| Compound | Symmetry | System | Theory | Atomic volume [Å3/atom] | measured |
|---|---|---|---|---|---|
| Co9TiTa2 | P-3m1, #164 | ε_biax = +1.5% in the (0001) plane | r²SCAN | 11.7 | - |
| LiNaTe | P4_2/mmc, #131 | - | PET-MAD-S 1.6 (machine-learned potential) | 27.7 | LiNaTe (Pnma): volume = 25.07 Å³/atom (diffraction) |
| TiCu3Se4 | P-43m, #215 | - | r²SCAN | 22.3 | - |
| Ru3Nb2Ta | Pmma, #51 | - | r²SCAN | 15.8 | - |
| CoScH3 | Cmcm, #63 | - | r²SCAN | 7.8 | - |
| NiCo2 | C2/m, #12 | - | r²SCAN | 10.7 | - |
| SnAu4Ag | C2/m, #12 | - | r²SCAN | 18.4 | - |
| Al4Pd2Sc3 | P-6, #174 | - | AM05 | 17.5 | - |
| NiCr3(PO4)4 | Pm | - | r2SCAN+U | 10.8 | - |
| Cd4HgSe2Te3 | R3m | at 4 GPa | Stillinger-Weber (force field) | 29.0 | - |
| ordered Ge0.5Si0.5O2 | I-4, #82 | - | r²SCAN | 15.2 | - |
| ordered Rb0.5K0.5O | C2/c, #15 | [001] axis strained uniaxially by +0.75% | PET-MAD-S 1.6+D3(BJ) (machine-learned potential) | 20.0 | - |
| Cu2GdLaO2Se2 | P4mm, #99 | - | r²SCAN | 17.4 | - |
| Ag3Mg5Ca2 | Cmc2_1, #36 | - | r²SCAN | 23.4 | - |
| ZnPt2Sc | Fmmm, #69 | - | rMS-RPBEl | 15.7 | - |
| zinc-blende BeSe | - | - | GFN1-xTB (tight binding) | 17.0 | - |
| wolframite-type MoMgO4 | - | - | r²SCAN | 10.9 | MoMgO4 (C2/m): volume = 13.23 Å³/atom (293 K, diffraction) |
| V2AgO6 | P-1, #2 | - | r2SCAN+U | 11.6 | - |
| Cd4OS3 | Pmn2_1, #31 | - | r2SCAN+rVV10 | 22.4 | - |
| C13H11Cl2NO2S | P-1 | - | r2SCAN+rVV10 | 10.6 | - |
| GaPtRuSc | F-43m, #216 | - | r²SCAN | 15.2 | - |
| TiBi2CaO6 | R3, #146 | P = 4 GPa | r²SCAN | 13.5 | - |
| Ti6RuRh | I4/mmm | - | r²SCAN | 15.8 | - |
| Ru3TiHf2 | P4/mmm, #123 | - | r²SCAN | 16.1 | - |
| Cr3CoBe3B2 | P-62m | - | GGA-PBEsol | 8.5 | - |
| La2AgCuSi2 | P-6m2 | - | WC | 21.9 | - |
| TcTl2Cl6 | Fm-3m, #225 | - | r²SCAN | 26.8 | - |
| LaIn3Te4 | R-3m | - | r2SCAN+rVV10 | 33.0 | - |
| Al3PdY | P2_1/m, #11 | - | r²SCAN | 18.7 | - |
| MnNi6Rh2 | C2/m | - | r²SCAN | 11.7 | - |
| InCd6Sb | I4/mmm, #139 | - | OFR2 | 23.3 | - |
| CdHg2TeSe2 | Cmc2_1, #36 | - | r2SCAN+rVV10 | 30.7 | - |